Calculated properties

| Compound | Symmetry | System | Functional | Result | expt. |
|---|---|---|---|---|---|
| SnGe3 | R3m | (11-20) surface, 4.2 Å film, hydrogen-capped | DFT (PBEsol) | slab thickness between the outermost non-H nuclei 2.150 Å; d_min (non-H atoms only) 2.434 Å | - |
| PtRhCu6 | P-6m2, no. 187 | - | DFT (PBEsol) | V/N 12.2 Å³/atom | - |
| α-LiH2N | I-4 | -1.5% biaxial strain in the (110) plane | r2SCAN meta-GGA | total (electronic + ionic) dielectric constant 6.2 | - |
| Ni4P | P-42_1c, no. 114 | - | r2SCAN meta-GGA | theoretical E_gap 0.00 eV | - |
| AgSnCl3 | R3c | - | r2SCAN+rVV10 | ρ 4.10 g/cm^3; ΔE vs. competing phases 37 meV atom⁻¹; E_coh per atom 3.08 eV atom⁻¹ | - |
| ZnAl2S4 | Pc | - | r2SCAN+rVV10 | ρ 2.84 g/cm^3; ΔE vs. competing phases 26 meV atom⁻¹; E_coh per atom 4.26 eV atom⁻¹ | ZnAl2S4 (wurtzite, P63mc): density 2.65 g/cm³ (direct experimental density, not x-ray) |
| Cs2FeO3 | C2/c, no. 15 | - | r2SCAN meta-GGA | ρ 5.32 g/cm^3; E_coh per atom 4.02 eV atom⁻¹ | - |
| Sc3In2Se4 | P-3m1, no. 164 | - | r2SCAN+rVV10 | solar absorptance of a flat surface 52 %; plasmonic figure of merit −ε′/ε″ at 633 nm 0.00; reflectivity at 633 nm 29 %; daylight transmittance at a film thickness of 10 nm 52 %; absolute reflectance anisotropy between polarizations at 633 nm 2 points | - |
| MgSeO3 | P2_13, no. 198 | - | DFT (PBE) | ρ 4.03 g/cm^3; ΔE vs. competing phases 48 meV atom⁻¹; E_coh per atom 4.25 eV atom⁻¹ | - |
| rutile SnO2 | - | at p = 1.5 GPa | DFT (PBEsol) | elastic stiffness coefficient c13 149.5 GPa; elastic stiffness coefficient c33 411.7 GPa; elastic stiffness coefficient c44 90.02 GPa; Poisson's ratio (Hill) 0.308 | SnO2 (P42/mnm) at ambient pressure: C13 156 GPa (single crystal, ultrasonic pulse superposition), C44 103.7 GPa (single crystal), Poisson's ratio 0.29 (298 K); SnO2 (cassiterite (rutile structure), P42/mnm) at ambient pressure: C33 449.6 GPa (298 K) |
| Ti2NbSi | I-4, no. 82 | - | r2SCAN meta-GGA | net transport spin polarization along the majority-spin direction 0.0 %; min. plasma freq. over all directions 1.13 eV; highest Drude plasma frequency along any direction 1.36 eV; product of bulk resistivity and electron mean free path 50.2 10⁻¹⁶ Ω m²; minimum ρλ over the transport axes 38.6 10⁻¹⁶ Ω m²; resistivity times electron mean free path along the axis where the product is largest 59.0 10⁻¹⁶ Ω m² | - |
| EuCr2SiB5 | Imm2 | - | DFT (PBE) | V/N 10.3 Å³/atom | - |